## Sr3YCo2O8 (Pm)
r2SCAN+U results
average volume per atom: 12.5 Å³/atom

## MgTe (F-43m)
DFT-PBEsol results
average volume per atom: 33.4 Å³/atom
measured: MgTe (P63mc): volume = 32.42 Å³/atom (diffraction)

## GaBP2 (#115), -0.5% [001] uniaxial strain
DFT-PBEsol results
average volume per atom: 15.4 Å³/atom

## GdHS (#187)
DFT-r2SCAN results
average volume per atom: 15.7 Å³/atom

## ordered Ba0.25Sr0.75S (#65)
PET-OMat-S+D3(BJ) (machine-learned potential) results
average volume per atom: 28.3 Å³/atom

## Cu8USc3Si8 (#107)
PET-OMat-S (machine-learned potential) results
average volume per atom: 15.1 Å³/atom

## silver(I) phosphate (#164)
r2SCAN+D4 results
average volume per atom: 13.6 Å³/atom
measured: Ag3PO4 (P-43n): volume = 13.68 Å³/atom (diffraction)

## Lu2Ba3S6 (#139)
DFT-r2SCAN results
average volume per atom: 29.4 Å³/atom